DFT results

TiW2Re (Fm-3m) by GGA-PBE → magnetic moment 0.0 μB per atom
GeBr4 (No. 217) by r²SCAN+rVV10 → magnetic moment 0.0 μB per atom
Rb (Im-3m) by GGA-PBEsol → λ_ep 0.165, electronic MFP λ_e (T = 300 K) 19.06 nm
NaLiCd2Sb2 (No. 156) by r²SCAN → ΔH_f -0.4 eV/atom
rhombohedral GeTe, at a pressure of 3 GPa by PET-OMAD-S (machine-learned potential) → C44 51.35 GPa, polycrystalline Poisson's ratio ν (Hill average) 0.267, polycrystalline longitudinal elastic wave velocity v_l 3.694 km s⁻¹, aggregate shear-wave velocity V_S 2.082 km s⁻¹, Debye temperature (elastic) 237.7 K; vs measured: GeTe (R3m) at ambient pressure: Poisson's ratio 0.27 (resonant ultrasound spectroscopy at room temperature), longitudinal speed of sound 3.437 km/s; GeTe (rhombohedral, R3m) at ambient pressure: transverse speed of sound 1.959 km/s (ceramic, 300 K, ultrasonic flaw detector); GeTe (trigonal, distorted NaCl, R3m) at ambient pressure: Debye temperature 205 K (calorimetric, 3-D Debye fit to heat capacity, 50 K to room temperature)
SrNi2Ge2 (No. 139) by GGA-PBEsol → a 4.132 Å, unit-cell edge length c 10.16 Å, density 6.705 g/cm^3, nearest-neighbor distance averaged over all atoms 2.530 Å; vs measured: a = 4.17, c = 10.25 Å
LiCuF4 (No. 109) by r²SCAN → maximum altermagnetic spin splitting 0.28 eV, average altermagnetic spin splitting 0.036 eV, E(lowest non-altermagnetic order) − E(lowest altermagnetic order) 9.4 meV per magnetic atom
FeGa2Se4 (No. 82) by r²SCAN+rVV10 → magnetic moment 0.0 μB per atom
Ba2Cd3Zn (No. 11) by r²SCAN → density 6.18 g/cm^3, formation energy with respect to competing phases 21 meV/atom, E_coh 1.79 eV/atom, total density of states (TDOS) at E_F 0.50 per eV per atom
BaBiS2I (P212121) by r²SCAN → magnetic moment 0.0 μB per atom
Ru2PtNi (P4/mmm), -1.2% uniaxial strain along [100] by GGA-PBEsol → DOS within ~0.2 eV of E_F 1.680 states/eV per atom, average v_F 2.986 10⁵ m/s, strain energy 1.963 meV/atom, uniaxial stress (tension positive) -3.615 GPa
K2NbVO6 (No. 160) by r²SCAN → density 4.24 g/cm^3, formation energy with respect to competing phases 70 meV/atom, E_coh 5.58 eV/atom